At the DFT (r2SCAN) level, the (1 0 0) perovskite LiNiH3 surface (top layer LiH, then NiH2 and, on the other side, top layer NiH2, then LiH) shows a mean surface energy γ of 0.98 J/m² and a mean direction-averaged surface stress (tensile positive) of 0.6 N/m.
According to DFT (r2SCAN), CaSO4 (Pmn21) has a Pugh's ratio B/G of 2.17, a speed of sound (longitudinal) of 5.78 km/s, a shear sound velocity of 3.09 km/s, an average speed of sound of 3.45 km/s, a Debye temperature θD of 439 K and a κL,min of 1.2 W/mK. Measurements on CaSO4 (Cmcm) find a transverse speed of sound of 3.15 km/s (from the bulk and shear moduli). Measurements on CaSO4 (anhydrite, Cmcm) find a longitudinal speed of sound of 6.01 km/s.
At the DFT (r2SCAN) level, Ag2GaAlO4 (I-4) shows a maximum Pockels coefficient r_max of 9.61 pm/V, a maximum electro-optic figure of merit n³r of 84.7 pm/V and a largest n³r divided by the dielectric constant along the field of 6.87 pm/V.
At the r2SCAN+rVV10 level, an isolated Ir solute atom in PtTe2 (P-3m1) (remark: it replaces Pt; with a chemical potential of -1.28 eV for the replaced atom) shows a ΔH_sol (elemental solute reference) of -1.25 eV.
According to G0W0 with spin-orbit coupling, Ag2MgSiTe4 (I-42m) has a theoretical band-gap energy of 1.45 eV.
According to r2SCAN+rVV10 and r2SCAN, AsOF (Cc) has a C44 of 11.1 GPa, a C55 of 3.7 GPa, a C66 of 3.6 GPa, a C15 of 2.0 GPa, a C25 of -0.7 GPa and a C35 of -4.3 GPa.
According to r2SCAN+rVV10, CsMnP (P4/nmm) has a G-modulus of 21.4 GPa, a Young's modulus of 49.9 GPa, a Poisson's coefficient ν of 0.17, a theoretical density of 4.60 g/cm3, an inverse volume compressibility of 22.9 GPa and an elastic anisotropy (universal index) of 1.5.
At the DFT (r2SCAN) level, Ti4AuC2Bi (P-6m2) shows a bulk resistivity times mean free path along the axis where the product is largest of 19.7 ×10⁻¹⁶ Ω m².